Calculated properties

Formula  Symmetry  System  Theory  Mean atomic volume [Å^3/atom]  measured
C15 LaRu$_2$  #227  -  PET-OMAD-S (machine-learned potential)  18.4  volume 19.10 Å³/atom (diffraction)
BeMnF$_4$  #121  -  r²SCAN+U  10.4  -
NaCl-type hafnium(IV) carbide  -  -  PET-MAD-S 1.6 (machine-learned potential)  12.5  -
CsCl-type thallium monoiodide  -  -  PBEsol  35.4  volume 36.99 Å³/atom (diffraction)
Mg2Zr  I4/mmm  -  r2SCAN  22.3  -
fluorite-type strontium dichloride  #225  -  PET-OMAD-S+D3(BJ) (machine-learned potential)  26.5  volume 28.30 Å³/atom (diffraction)
Cs$_3$AuPbGe$_3$  #25  -  r²SCAN+rVV10  37.2  -
KLiTe  #129  P = 2 GPa  PET-OMat-S (machine-learned potential)  27.9  KLiTe (P4/nmm) at ambient pressure: volume 30.12 Å³/atom (diffraction)